Simulation summary

[r²SCAN+U] Li₄CrO(PO₄)₂ (space group P-1): cell volume per atom = 10.3 Å3/atom
[r2SCAN] Hf₂OS (space group P6₃/mmc): cell volume per atom = 14.2 Å3/atom
[r2SCAN] Ag₂SnAsSe₄ (space group P1): cell volume per atom = 23.4 Å3/atom
[PBEsol] Al4BAs3Sb2 (space group R3m), at 1 GPa: cell volume per atom = 23.1 Å3/atom
[r2SCAN] ordered In₀.₅Ga₀.₅O (space group R-3m): cell volume per atom = 12.5 Å3/atom
[PET-OMat-S (machine-learned potential)] FeSn₂ (iron distannide) (space group Fddd): cell volume per atom = 19.3 Å3/atom; vs expt.: FeSn2 (I4/mcm): volume 18.97 Å³/atom (diffraction)
[PBEsol] FeCo₇ (space group Fm-3m), (001) in-plane biaxial strain of +1%: cell volume per atom = 10.6 Å3/atom
[r²SCAN+rVV10] ordered Mg₀.₅Zn₀.₅Se (space group Pmn2₁): cell volume per atom = 24.2 Å3/atom
[optB88-vdW] Y₂PTe (space group R-3m): cell volume per atom = 25.8 Å3/atom
[r2SCAN] RbTa8B2Te8 (space group Cm): cell volume per atom = 27.9 Å3/atom
[r2SCAN] lithiated spinel LiVO₂: cell volume per atom = 8.7 Å3/atom
[r2SCAN] La₃IrIn (space group Cm): cell volume per atom = 30.0 Å3/atom
[HSE06] AgZn₂AuO₄ (space group C2/m): cell volume per atom = 13.5 Å3/atom
[HISS] Au₃Sn₆BiSb₂ (space group C2/m), -0.75% [001] uniaxial strain: cell volume per atom = 25.7 Å3/atom
[LDA] TiPt2Cu (space group I4/mmm): cell volume per atom = 13.7 Å3/atom
[r2SCAN] CmClF₂ (space group Cmcm): cell volume per atom = 17.2 Å3/atom
[r²SCAN+U] NiV2O5 (space group Cmcm): cell volume per atom = 11.0 Å3/atom
[r²SCAN+rVV10] zinc blende cadmium(II) selenide (space group F-43m): cell volume per atom = 28.4 Å3/atom; vs expt.: CdSe (P63mc): volume 28.05 Å³/atom (diffraction)
[r²SCAN+rVV10] MoS (space group Pm), no spin: cell volume per atom = 17.1 Å3/atom
[r2SCAN] GaAlN2 (space group Pna21): cell volume per atom = 10.9 Å3/atom
[PBEsol] TaNbPt4Al10 (space group Cmmm): cell volume per atom = 15.1 Å3/atom
[SevenNet-l3i5+D3(BJ) (machine-learned potential)] YOI (yttrium oxide iodide) (space group R-3m): cell volume per atom = 23.1 Å3/atom
[PET-OMAD-S (machine-learned potential)] AgCu₃Al₂ (space group P3m1): cell volume per atom = 13.6 Å3/atom
[r2SCAN] CaY2Al9 (space group R-3m): cell volume per atom = 19.8 Å3/atom
[PBEsol] ordered CaZn₂Al₁.₅Ga₀.₅ (space group C222): cell volume per atom = 18.6 Å3/atom
[r²SCAN+rVV10] Ti2IrS6 (space group C2/m): cell volume per atom = 19.0 Å3/atom
[r2SCAN] Ti4InC2As (space group P-6m2): cell volume per atom = 14.2 Å3/atom
[r2SCAN] KAlSi (space group P63/mmc): cell volume per atom = 28.3 Å3/atom
[r2SCAN] Nb4Cr2C3P3 (space group C2/c): cell volume per atom = 12.9 Å3/atom
[HSE06] LaYV2O8 (space group I-4m2), at 3 GPa: cell volume per atom = 13.9 Å3/atom
[r²SCAN+U] Rb₂Cu(CO₃)₂ (space group C2/m): cell volume per atom = 15.3 Å3/atom
[r²SCAN+rVV10] C₃₀H₄₁KO₆Si (space group R3m): cell volume per atom = 9.9 Å3/atom